Values from experiment

Experiments find that NaWO3 (cubic perovskite type, Pm-3m, 5 atoms per cell) has a volume of the unit cell of 56.53 Å³.
Experiments find that UAs (NaCl type, Fm-3m, Z = 4) has a volume of the unit cell of 192.1 Å³.
Experiments find that C9H9NO3 (P-1, Z = 2, 294 K, diffraction) has a volume of the unit cell of 440.4 Å³.
Experiments find that Sr (β, hcp, P63/mmc, 2 atoms per cell) has a volume of the unit cell of 113.4 Å³.
Experiments find that EuTiO3 (tetragonal perovskite, I4/mcm, 20 atoms per cell, 100 K, synchrotron powder XRD) has a volume of the unit cell of 237.4 Å³.
Experiments find that V2H9C3N3O2F6 (P2221, 50 atoms per cell, 93 K, diffraction) has a volume of the unit cell of 510.5 Å³.
Experiments find that Al2SiO5 (P-1, 32 atoms per cell, diffraction) has a volume of the unit cell of 287 Å³.
Experiment gives Mn2SnO4 (spinel, Fd-3m, Z = 8, stoichiometric preparation) a volume of the unit cell of 700 Å³.
Experiment gives CaCO3 (calcite, R-3c, hexagonal axes, Z = 6, powder XRD Rietveld) a volume of the unit cell of 368.3 Å³.
Experiments find that ZrMn6Sn6 (P6/mmm, 13 atoms per cell, 300 K, neutron powder diffraction) has a volume of the unit cell of 232.3 Å³.
Experiment gives HgSe (F-43m, 8 atoms per cell, diffraction) a volume of the unit cell of 223.9 Å³.
Experiments find that Cu3Mo2H12C4N2O10 (P-1, 33 atoms per cell, 150 K, diffraction) has a volume of the unit cell of 299.8 Å³.
Experiments find that PH3O4 (P212121, Z = 8, 295 K, diffraction) has a volume of the unit cell of 557.9 Å³.
Experiments find that CrSi2 (C40, P6222, Z = 3) has a volume of the unit cell of 108.1 Å³.
Experiment gives Cs2AgHoCl6 (elpasolite (cubic K2NaAlF6 type), Fm-3m, Z = 4, powder X-ray diffraction) a volume of the unit cell of 1223 Å³.
Experiment gives MnSb2O6 (hexagonal (trigonal P321), P321, Z = 3, powder, X-ray diffraction) a volume of the unit cell of 317.1 Å³.